Computed values

Formula, Space group, System, Theory, Remark, Result, measured
La2CoMnO6, R-3, -, r²SCAN+U, -, density 6.86 g/cm³, -
HfZrSnSe6, P312, "sheet, 2 layers", PET-OMat-S+D3(BJ) (machine-learned potential), -, cleavage energy 0.41 J/m2, -
CaAgScN2, R3m, -, PET-MAD-S 1.6 (machine-learned potential), -, lowest optical phonon at the zone centre (negative if imaginary) 95.13 cm⁻¹, -
BAl2P3, P3m1, -, PBEsol, -, volume 17.5 Å³/atom, -
SrNiSn3, I4mm, -, PBE, -, volume 25.2 Å³/atom, volume = 24.44 Å³/atom (diffraction)
Ac3Al2S7, P63, -, r2SCAN, -, formation energy -2.00 eV/atom, -
full-Heusler YPd2Pb, -, -, PBEsol, -, elastic constant C44 37.45 GPa; Poisson's ratio (Hill average) 0.392; longitudinal speed of sound in a polycrystal 3.667 km/s; transverse speed of sound in a polycrystal 1.547 km/s; elastic Debye temperature 193.5 K, "Debye temperature = 173 K (calorimetric, low-temperature Cp/T analysis)"
NaMg2AgP, P4/nmm, -, r²SCAN+rVV10, -, density 3.49 g/cm³; energy above competing phases 112 meV/atom; cohesive energy 2.72 eV/atom; states at Fermi level 0.30 per eV per atom, -
Li4Mo5O10, C2/m, -, r²SCAN+U, -, density 5.41 g/cm³; energy above competing phases 50 meV/atom, -
CoB, P213, -, r2SCAN, -, shear modulus 119 GPa; Young's modulus 315 GPa, -
Sr2ZnTl, Fm-3m, -, r2SCAN, -, formation energy -0.34 eV/atom, -
Li4CuCl5, Cmmm, -, HSE06, -, computed least direct gap 4.27 eV, -
Hf2Ni, I4/mcm, -, SevenNet-l3i5 (machine-learned potential), -, volume 17.9 Å³/atom, volume = 17.95 Å³/atom (diffraction)
IrSbAs, P21/c, -, r2SCAN, -, formation energy -0.42 eV/atom, -
YScGa2N4, P4mm, on the lattice of YScIn2N4, PBEsol, doubtful: the gap is so narrow that the bands may be inverted, hole mass (harmonic mean over directions) 0.243 m_e, -
K2Cd2Si2O7, P-31m, -, r2SCAN, -, computed Kane energy of the transition across the least direct gap 0.15 eV, -